| Crystal | Space group | System | Theory | Remark | Result | lab value |
|---|---|---|---|---|---|---|
| Na<sub>2</sub>ZnPb | Cmcm, No. 63 | - | r²SCAN+rVV10 | - | mass per unit volume 5.00 g cm⁻³; energy relative to competing phases 42 meV atom⁻¹; cohesive energy 1.91 eV/atom; density of states at the Fermi energy 0.12 per eV per atom | - |
| thallium metavanadate | R-3, No. 148 | - | r²SCAN+rVV10 | - | E<sub>f</sub> -2.08 eV/atom | - |
| GdMoB<sub>3</sub> | P2<sub>1</sub>/m, No. 11 | - | GGA-PBE | - | B<sub>0</sub> 191 GPa | - |
| lithium thiophosphate | I-42m, No. 121 | - | r²SCAN | - | mass per unit volume 1.91 g cm⁻³; energy relative to competing phases 10 meV atom⁻¹; cohesive energy 3.56 eV/atom | - |
| RbZr<sub>3</sub>C<sub>2</sub>O<sub>2</sub> | P3m1, No. 156 | - | r²SCAN | - | mass per unit volume 6.05 g cm⁻³; energy relative to competing phases 36 meV atom⁻¹; cohesive energy 6.72 eV/atom; density of states at the Fermi energy 0.12 per eV per atom | - |
| Tl<sub>2</sub>OCl<sub>3</sub> | P-3m1, No. 164 | - | vdW-DF3-opt2 | - | magnetic moment 0.00 μB per atom | - |
| HgSeO2F | No. 2 | - | r²SCAN+rVV10 | - | E<sub>f</sub> -0.97 eV/atom | - |
| strontium hexaboride | Pm-3m, No. 221 | - | r²SCAN | - | cell volume per atom 10.5 Å^3/atom | - |
| WMoSe<sub>4</sub> | C2/m, No. 12 | sheet, 1 layer | PET-OMAD-S+D3(BJ) (machine-learned potential) | - | energy of cleavage 0.89 J/m^2 | - |
| brucite MgH2O2 | P-3m1 | at 3 GPa | PBE+D3(BJ) | - | B<sub>0</sub> 75 GPa | MgH2O2 (brucite (CdI2-type, trigonal), P-3m1): bulk modulus 39.6 GPa (300 K, synchrotron powder X-ray diffraction under pressure) |
| Li<sub>2</sub>Si<sub>7</sub>O<sub>15</sub> | Aem2, No. 39 | - | r²SCAN+rVV10 | - | E<sub>f</sub> -2.96 eV/atom | - |
| LaNiIrAl<sub>5</sub> | Imm2, No. 44 | - | r²SCAN | - | ρ(300 K) for 8 nm × 8 nm wire from r2SCAN 29.6 uOhm cm | - |
| LiSiBO<sub>4</sub> | I-4, No. 82 | - | evGW0 from r²SCAN | - | smallest direct gap from eigenvalue self-consistent GW0 11.21 eV | - |
| B1 sodium bromide | - | - | rSCAN | - | m<sub>e</sub>* 0.33 m0 | - |
| Si<sub>5</sub>H<sub>4</sub> | Imm2, No. 44 | - | r²SCAN, averaged at 300 K | - | ⟨m<sub>h</sub>*⟩ 0.39 m0 | - |
| K<sub>2</sub>PdBrF<sub>3</sub> | Amm2, No. 38 | - | r²SCAN | - | cell volume per atom 20.1 Å^3/atom | - |
| Cd<sub>2</sub>ScSbO<sub>6</sub> | R3, No. 146 | - | HSE | - | E<sub>f</sub> -1.87 eV/atom | - |
| KZr2Ge2Te2 | I4/mmm | - | r²SCAN | - | E<sub>f</sub> -0.95 eV/atom | - |
| CdZnTe<sub>2</sub> | P-4m2, No. 115 | - | GGA-PBEsol | - | B<sub>0</sub> 46 GPa | - |
| Zr<sub>2</sub>NCl<sub>2</sub> | P-3m1, No. 164 | - | r²SCAN+rVV10 | - | cell volume per atom 17.9 Å^3/atom | - |
| NaSr3TaAs4 | R3m | - | GGA-PBE | - | magnetic moment 0.00 μB per atom | - |
| ScIn(PO<sub>4</sub>)<sub>2</sub> | I-4m2, No. 119 | - | r²SCAN | - | cell volume per atom 10.8 Å^3/atom | - |
| V<sub>2</sub>RhSb<sub>3</sub> | R-3c, No. 167 | - | r²SCAN | - | elastic shear modulus 37 GPa; Young's modulus of elasticity 98 GPa | - |
| rubidium hexafluorohafnate | P-3m1, No. 164 | - | r²SCAN | - | magnetic moment 0.00 μB per atom | - |
| rock-salt barium selenide | - | - | GW (G0W0@LDA) | - | computed smallest direct gap 3.114 eV | smallest direct gap 3.66 eV (NaCl type, single crystal, 2 K, direct gap at X point) |
| CsMn2F6 | Pmmm | - | r²SCAN+U | - | maximum atomic magnetic moment μ<sub>max</sub> 4.22 Bohr magnetons; magnetization 0.00 T; E(lowest non-FM order) − E(FM) -14.8 meV per magnetic atom | - |
| lithium iodide | Fm-3m, No. 225 | - | GGA-PBE | - | computed smallest direct gap 4.500 eV | band gap 5.9 eV |
| Cd2MgS3 | P3m1 | - | GGA-PBEsol | without LO-TO splitting | top zone-centre optical mode 355 cm⁻¹ | - |
| huntite-type gadolinium iron borate | - | - | r²SCAN+U | - | computed bandgap 2.67 eV | - |
| SrPbTiSnO<sub>6</sub> | P4<sub>2</sub>/mmc, No. 131 | - | mBJ | doubtful | orientationally averaged effective hole mass (harmonic average) 1.849 m0 | - |
| Mn<sub>5</sub>As<sub>2</sub>Se<sub>2</sub> | P-4m2, No. 115 | - | r²SCAN | the magnetic order is undecided | magnetic moment 0.00 μB per atom | - |
| Cd<sub>7</sub>In<sub>2</sub>Te<sub>10</sub> | C2, No. 5 | - | r²SCAN+rVV10 | - | conduction-band density of states effective mass 0.11 m0; lightest principal electron mass 0.12 m0; effective electron mass m<sub>n</sub>* in the direction of largest mass 0.13 m0; interband spacing to the next-higher band at the electron band edge 1.32 eV; hole density-of-states effective mass 1.34 m0; minimum eigenvalue of the hole effective-mass tensor 0.51 m0 | - |